Computed values

- tetragonal yttrium oxybromide (YOBr) (P4/nmm, #129): r2SCAN + SOC r2SCAN-calculated gap including spin-orbit effects 4.86 eV
- monoclinic V3Al (P21/m, #11): r2SCAN calculated E_g 0.00 eV [measured: V3Al (A15, Pm-3n): band gap 0 eV (a metal, no gap)]
- orthorhombic Ba2CrS4 (Pnma, #62): r2SCAN+rVV10 mean atoms-in-molecules (AIM) basin volume for Ba 26.5 Å^3, mean atoms-in-molecules (AIM) basin volume for Cr 10.2 Å^3, mean atoms-in-molecules (AIM) basin volume for S 29.8 Å^3
- trigonal Ba3MgSn2O9 (P-3m1, #164), 119Sn Mössbauer spectroscopy: r2SCAN isomeric shift of Sn referred to CaSnO3 or SnO2 0.07 mm/s, Mössbauer quadrupole splitting of tin 0.02 mm/s, V_zz(Sn) -0.25 ×10²¹ V/m², asymmetry parameter η of the Sn EFG tensor 0.00
- alpha-diniobium carbide (Pnma, #62): PBEsol e-ph-limited resistivity at 300 K, minimised over current direction 33.08 μΩ·cm, resistivity anisotropy ρ_max/ρ_min 1.52, electron-phonon resistivity at 77 K in the Ziman approximation 4.30 μΩ·cm, relative temperature coefficient of the electron-phonon resistivity, d(ln ρ)/dT, at 300 K 0.413 % per K, τ_Drude(300 K) 26.2 fs, plasma frequency (PBEsol) 2.16 eV
- stannite-type Cu2ZnGeTe4: r2SCAN bulk elastic modulus 54 GPa
- triclinic Cu3V2F12·12H2O (P-1, #2): r2SCAN+U elastic constant C45 -1.9 GPa, elastic constant C46 -0.8 GPa, elastic constant C56 1.7 GPa
- ramsdellite MnO2 (Pnma): r2SCAN+U and HSE06 strongest IR peak position 498 cm-1, integrated IR intensity (strongest peak) 983 km/mol, total intensity of the IR-active modes 3565 km/mol, max. polar LO freq. 823 cm-1
- PtF4(010)/Si2N2O(100) interface, lattice match 3: r2SCAN+rVV10 minimum interfacial distance 1.57 angstrom
- tetragonal Hf2ZrNi4Bi4 (I-42m, #121): r2SCAN + SOC (remark: The undoped crystal's own electrons and holes change the coefficient by 10 μV/K or more up to 10¹⁸ per cm³ at 600 K and up to 10²⁰ at 900 K, and the second set's often at heavier doping and lower temperature too. Those values, of which some even have their sign reversed, hang on the gap, and on giving electrons and holes the same relaxation time. HSE06 gives these bands a gap of 0.63 eV) undoped electrical conductivity over relaxation time at 300 K 2.9e-05 ×10¹⁸ per Ω m s, undoped electrical conductivity over relaxation time at 600 K 0.030 ×10¹⁸ per Ω m s, undoped electrical conductivity over relaxation time at 900 K 0.40 ×10¹⁸ per Ω m s
- hexagonal Sr3BPO3 (P63/mmc, #194): r2SCAN crystallographic density D_x 3.833 g/cm³, average nearest-neighbor distance 2.047 angstrom, lattice constant a 5.262 angstrom, lattice constant c 12.74 angstrom, mean first-shell distance at the Sr site 2.579 angstrom [measured: a = 5.259, c = 12.706 Å (diffraction)]
- HfTi4S4Se6 (P3m1), -3.6% uniaxial strain along [1-100], other dimensions held: r2SCAN+D3(BJ) min. optical phonon freq. at Γ (imag. as negative) 16.22 cm-1
- tetragonal Co2RuNi2Al5 (P4mm, #99), uniaxial strain ∥ [001]: -3%: LDA density of states N(E) averaged over approximately E_F ± 0.2 eV 0.451 states/eV per atom, DOS spin polarization near E_F -0.84 %, maximum local spin moment 0.181 Bohr magnetons
- tetragonal Hf4TiN4 (I4/m, #87): r2SCAN calculated E_g 0.00 eV
- orthorhombic MgRu2P (Cmcm, #63): OFR2 (remark: doubtful: it includes the strain energy of another functional's geometry) formation energy -0.43 eV atom⁻¹
- Li2MgPuS4 (P2/m): r2SCAN energy above the hull (EAH) 12 meV atom⁻¹, cohesive energy E_c 4.15 eV atom⁻¹, crystallographic density D_x 4.44 g/cm³, E_form (SOC) -1.675 eV atom⁻¹
- rhombohedral FeZr3F15 (R-3c, #167), temp. 600 K: r2SCAN+U lattice thermal conductivity κ_L 2.1 W/m-K, lattice thermal conductivity κ_l in the absence of isotopic disorder 2.1 W/m-K, κ_ph with boundary scattering for 100 nm grains 2.0 W/m-K, thermal diffusivity α (lattice only) 0.65 mm²/s, constant-volume heat capacity 3.28 MJ/(m³ K), heat-capacity-weighted relative anharmonic linewidth (% of phonon frequency) 7.0
- monoclinic Mn3Cu5 (P2/m, #10): PBEsol density of states N(E) averaged over approximately E_F ± 0.4 eV 0.788 states/eV per atom, G_H 63.00 GPa, Young's modulus (Voigt–Reuss–Hill average) 164.5 GPa, maximum local spin moment 3.233 Bohr magnetons, Poisson's ratio (Voigt–Reuss–Hill average) 0.306, isotropic aggregate V_P 5.143 km/s
- TlBiW2O8 (C2/c): r2SCAN m*_h,b 0.97 m0, effective hole mass along a direction tilted 4° from the c axis 1.1 m0, hole effective mass at 4° from the normal to the bc plane 7.2 m0
- tetragonal ordered MgSn0.5Si0.5P2 (I-4, #82): r2SCAN crystallographic density D_x 2.90 g/cm³, energy relative to competing phases 4 meV atom⁻¹, cohesive energy E_c 3.58 eV atom⁻¹
- triclinic AuPS4 (P-1, #2): r2SCAN + SOC (remark: The undoped crystal's own electrons and holes change the coefficient by 10 μV/K or more up to 10¹⁸ per cm³ at 900 K, and the second set's often at heavier doping and lower temperature too. Those values hang on the gap, and on giving electrons and holes the same relaxation time. r2SCAN usually makes a gap too narrow. HSE06 gives these bands a gap of 1.90 eV) undoped Seebeck coefficient at 600 K -170 uV/K, undoped Seebeck coefficient at 900 K -55 uV/K
- rhombohedral TlTbS2 (R-3m, #166), negative charge carriers (e⁻): HSE06 thermoelectric power at 600 K and a carrier density of 1e+18 cm⁻³ -697 uV/K, thermoelectric power at 600 K and a carrier density of 1e+19 cm⁻³ -499 uV/K, thermoelectric power at 600 K and a carrier density of 1e+20 cm⁻³ -304 uV/K, thermoelectric power at 600 K and a carrier density of 1e+21 cm⁻³ -141 uV/K
- hexagonal ruthenium(III) bromide (RuBr3) (P63/mcm, #193): r2SCAN+rVV10 log-log slope of magnetic moment versus volume 1.18, bulk modulus 17.9 GPa [measured: RuBr3 (alpha, rhombohedral honeycomb layered, R-3): bulk modulus 19.8 GPa (300 K, high-pressure synchrotron powder XRD)]
- trigonal Cs3AcSb2O8 (P-3m1, #164): r2SCAN average electron effective mass 0.49 m0